Calculated properties

PdBi2 in I4/mmm
functional: Eliashberg theory (on r2SCAN's linear response, with PBEsol's spin-orbit correction)
γ (r2SCAN, with SOC correction if any): 10.01 mJ/(mol K²)
superconducting transition temperature from anisotropic Eliashberg theory in r2SCAN, including any correction for spin-orbit coupling: 6.7 K
electron-phonon interaction constant λ: 1.69
superconducting critical temperature T_c from the isotropic Eliashberg equations: 6.5 K
r2SCAN Fermi-surface spread of the superconducting gap Δ_k, including any spin-orbit correction: 27 %
intrinsic London penetration depth from r²SCAN, with any correction for spin-orbit coupling: 67 nm
experiment: Sommerfeld coefficient 7.38 mJ/(mol K²) (at a low temperature, by relaxation calorimetry, on a single crystal), superconducting temperature 4.8 K (β, single crystal, specific heat); PdBi2 (alpha, monoclinic centrosymmetric, C2/m): electron–phonon coupling constant 0.54 (single crystal, by McMillan's formula, heat capacity with McMillan analysis)

K3Ca2UTe6 in C2/m
functional: r2SCAN+rVV10
isochoric heat capacity C_V at T = 50 K: 150 J/(mol K)
isochoric heat capacity C_V at T = 100 K: 242 J/(mol K)
isochoric heat capacity C_V at T = 200 K: 283 J/(mol K)
isochoric heat capacity C_V at T = 298 K: 292 J/(mol K)
isochoric heat capacity C_V at T = 600 K: 298 J/(mol K)
isochoric heat capacity C_V at T = 1000 K: 299 J/(mol K)

SrAu2Te2 (strontium gold telluride) in P-3m1, #164
functional: r2SCAN+rVV10
S_vib at 50 K: 61.5 J/(mol K)
S_vib at 100 K: 126.0 J/(mol K)
S_vib at 200 K: 205.5 J/(mol K)
S_vib at 298 K: 254.0 J/(mol K)
S_vib at 600 K: 340.5 J/(mol K)
S_vib at 1000 K: 404.0 J/(mol K)

SrRh2Sn2 intermetallic in Fmmm, #69
functional: PBEsol+DMFT
γ: 4.575 mJ/(mol K²)

WFe intermetallic in Cmmm, #65
functional: PBEsol+DMFT
γ: 7.370 mJ/(mol K²)

MgMoFe4 intermetallic in F-43m, #216
functional: r²SCAN
energy above hull (E_hull): 178 meV/atom
cohesive energy of the solid: 4.16 eV atom⁻¹
density of states at the Fermi level: 0.56 per eV per atom
γ_band: 7.98 mJ/(mol K²)
ρ: 7.17 g/cm³

selenium monosulfide (SeS) in P1, #1
functional: r2SCAN+rVV10
S_vib at 50 K: 13.6 J/(mol K)
S_vib at 100 K: 30.4 J/(mol K)
S_vib at 200 K: 55.8 J/(mol K)
S_vib at 298 K: 73.4 J/(mol K)
S_vib at 600 K: 106.6 J/(mol K)
S_vib at 1000 K: 131.8 J/(mol K)

ordered ZnSn0.5Si0.5N2 in Pmn2_1, #31
functional: r²SCAN
S_vib at 50 K: 3.6 J/(mol K)
S_vib at 100 K: 16.0 J/(mol K)
S_vib at 200 K: 42.8 J/(mol K)
S_vib at 298 K: 67.2 J/(mol K)
S_vib at 600 K: 123.6 J/(mol K)
S_vib at 1000 K: 171.2 J/(mol K)

amorphous Sb38Se62
functional: r2SCAN+rVV10
remark: a learned potential made the glass
phonon contribution to the entropy at 300 K: 5.40 k_B per atom
E_ZPE: 21.6 meV/atom

alpha-vanadium oxysulfate (VO(SO4))
functional: r2SCAN+U+rVV10
isochoric heat capacity C_V at T = 50 K: 12.6 J/(mol K)
isochoric heat capacity C_V at T = 100 K: 41.3 J/(mol K)
isochoric heat capacity C_V at T = 200 K: 83.3 J/(mol K)
isochoric heat capacity C_V at T = 298 K: 109.9 J/(mol K)
isochoric heat capacity C_V at T = 600 K: 148.4 J/(mol K)
isochoric heat capacity C_V at T = 1000 K: 163.8 J/(mol K)

(SF3)(BF4) in R3m
functional: r2SCAN+rVV10, harmonic
upper edge divided by lower edge of the lowest-frequency gap in the r2SCAN phonon spectrum (set to 1 without a gap): 1.19
zero-point energy E_ZP from r2SCAN phonons: 79.2 meV/atom
S_vib(298 K, r2SCAN): 212.4 J/(mol K)

La2Pt3 intermetallic in Cmce, #64
functional: r²SCAN
energy above hull (E_hull): 40 meV/atom
cohesive energy of the solid: 6.15 eV atom⁻¹
density of states at the Fermi level: 0.45 per eV per atom
γ_band: 5.25 mJ/(mol K²)
ρ: 12.63 g/cm³
formation energy with SOC: -1.145 eV atom⁻¹